Simulation summary

Mg3Ru (Pmmn); r2SCAN; bare Drude plasma energy: 2.91 eV; unscreened plasma energy (minimum over polarisation directions): 2.62 eV; energy of the lowest-lying plasmon: 13.83 eV; localized surface plasmon resonance quality factor −ε_1/ε_2 at 633 nm: 0.10; opaque-surface solar absorptance α_sol: 42 %; T_vis of a 10 nm film: 24 %
orthorhombic PdY2O4 (Pbca); r2SCAN; one-dimensional r.m.s. amplitude of vibration of yttrium atoms at 0 K: 0.036 Å; one-dimensional r.m.s. amplitude of vibration of palladium atoms at 0 K: 0.034 Å; one-dimensional r.m.s. amplitude of vibration of oxygen atoms at 0 K: 0.055 Å
wolframite NbInO4; r2SCAN shifted to the HSE06 gap; long-wavelength index of refraction: 2.14; high-frequency dielectric constant: 4.57; refractive index at 589 nm: 2.19; long-wavelength Δn: 0.084; birefringence (λ = 589 nm): 0.092; constringence: 29
monoclinic Pt2Pd5Ni2 (C2/m); HSE06; calculated band gap: 0.00 eV
Th4OsRhTe2 (P2/m); r2SCAN+rVV10; reflectance trough wavelength: 570 nm; dip reflectance: 39 %
orthorhombic MgLa6Si2 (Immm); r2SCAN; net spin moment: 0.09 μ_B/atom
orthorhombic LaCN2F (Cmcm); HSE06; calculated E_g^dir: 3.95 eV; calculated fundamental gap including spin–orbit effects: 3.96 eV
monoclinic Sc6C2NSe3 (C2/m); r2SCAN; Sc–C nearest-neighbor distance: 2.34 Å; Sc–N nearest-neighbor distance: 2.34 Å; Sc–Se nearest-neighbor distance: 2.73 Å
triclinic C9H10N2S2 (P-1); r2SCAN+rVV10 shifted to the HSE06 gap; calculated E_onset − E_g: 0.01 eV; direct-transition absorption onset at α = 10 × 10⁴ cm⁻¹: 3.15 eV; α_dir(589 nm): 0.00 per μm; limiting efficiency of a 0.5-micrometre-thick solar cell based on the direct absorption spectrum: 3.7 %
rhombohedral RhCa3O6 (R-3); r2SCAN shifted to the HSE06 gap; refractive index perpendicular to the c axis at 589 nm: 3.36; n (E ∥ c, λ = 589 nm): 3.15
skutterudite Os4LaAs12; r2SCAN (remark: metallic, and in good metals electrons carry most of the heat); K/μ: 1.60; v_l: 5.29 km/s; v_t: 3.09 km/s; mean sound speed: 3.42 km/s; T_D: 385 K; minimum phonon thermal conductivity: 0.91 W/m·K [experimental value: Debye temperature = 377 K (filled skutterudite, body-centred cubic, single crystal, calorimetric, relaxation calorimetry)]
orthorhombic perovskite ZrSrO3 (Pnma), +1% biaxial strain in the (001) plane; r2SCAN; lattice parameter a: 5.898 Å; unit cell dimension b: 8.291 Å; lattice constant c: 5.748 Å; ρ_calc: 5.361 g/cm^3; avg. NN distance r_NN: 2.191 Å; shortest O nearest-neighbour distance: 2.102 Å [experimental value: ZrSrO3 (perovskite, Pnma): a = 4.1 Å (on the paper's own axes); unstrained ZrSrO3 (Pnma): density = 5.48 g/cm³]
monoclinic TcTlRbBr6 (C2/c); r2SCAN+rVV10 shifted to the HSE06 gap; principal refractive index at 589 nm (axis inclined 3° to c): 2.18; 589 nm index of refraction with vibration direction approximately normal to (100): 2.36; b-axis refractive index at 589 nm: 2.41
TiMo2AlC2 (P63/mmc), neutral C vacancy; r2SCAN; vacancy-induced Δμ_tot: 0.00 μB
pyrochlore Lu2Ti2O7 (Fd-3m); revTPSS; heat of formation: -3.33 eV atom⁻¹
monoclinic ordered BeSiAs1.5P0.5 (C2), vacancy on the P sublattice (V_P), in the growth that favours it most; r2SCAN with HSE06 band edges; formation energy at the VBM for charge state +1: 1.69 eV; formation energy at the VBM for charge state 0: 2.63 eV; formation energy at the VBM for charge state -1: 4.13 eV
monoclinic Ga2Ba2O5 (C2/m); SevenNet-l3i5 (machine-learned potential); wavenumber of the lowest-lying optical phonon at the Brillouin zone centre (negative if imaginary): 68.75 cm-1
AgCd2PaO6 (C2/m); r2SCAN; Ag–O nearest-neighbor distance: 2.00 Å; Pa–O nearest-neighbor distance: 2.00 Å; Cd–O nearest-neighbor distance: 2.13 Å
orthorhombic Ag2Sr3Sb3 (Cmcm); r2SCAN+rVV10; imaginary part of the interband dielectric function at 0.5 eV: 12; imaginary part of the interband dielectric function at 0.75 eV: 7.9; imaginary part of the interband dielectric function at 1 eV: 6.6; imaginary part of the interband dielectric function at 1.25 eV: 9.7; imaginary part of the interband dielectric function at 1.5 eV: 10; imaginary part of the interband dielectric function at 2 eV: 8.8
GaN, Ca-C pair (Ca_Ga–C_N); HSE06 (remark: C_N–Ca_Ga(+4) may not be converged); metastable transition level (4+/3+) above E_v: 0.84 eV; metastable transition level (4+/3+) below E_c: 2.36 eV
La2InAl5 (Amm2); r2SCAN; average La Bader charge: 1.27 e; average In Bader charge: -0.87 e; average Al Bader charge: -0.34 e
monoclinic PaCr3Li2N6 (C2/m); r2SCAN; density of states at the Fermi energy: 0.21 per eV per atom
orthorhombic RhNb14Ta (Cmmm); r2SCAN; bare Drude plasma energy: 5.96 eV; unscreened plasma energy (minimum over polarisation directions): 5.13 eV; energy of the lowest-lying plasmon: 10.90 eV; localized surface plasmon resonance quality factor −ε_1/ε_2 at 633 nm: 0.36; opaque-surface solar absorptance α_sol: 30 %; T_vis of a 10 nm film: 19 %
amorphous Al69Ti31 oxide; r2SCAN+rVV10 (remark: a learned potential made the glass; this method failed its lab check; its conductivities tend to be low); κ at 300 K in the Allen-Feldman model: 1.42 W/m·K; D_th at 300 K: 0.554 mm²/s